Computed values

- CaS(100)/monoclinic ZrO₂(111) heterointerface: r2SCAN+rVV10 with HSE06 band edges valence offset (film less substrate) 1.98 eV, conduction offset (film less substrate) 0.176 eV
- FeCrO₃ in R3̄c, random solid solution: HSE06 hybrid DFT computed band gap 3.06 eV; vs measured: undoped FeCrO3 (alloy, R-3c): band gap = 1.67 eV (diffuse reflectance at room temperature)
- ordered Hf₀.₅Zr₂.₅Zn₂ in P4/mmm: r2SCAN meta-GGA wavelength (dip in reflectance) 720 nm, reflectance (dip in reflectance) 51 %
- CoRbCs₂H₆ in Fm3̄m: r2SCAN meta-GGA electron density of states mass 3.2 m_e, effective density of conduction states at 300 K 1.5e+20 per cm³, distance to the next conduction band 0.65 eV, hole density of states mass 48 m_e, effective density of valence states at 300 K 8.5e+21 per cm³, distance to the next valence band 0.00 eV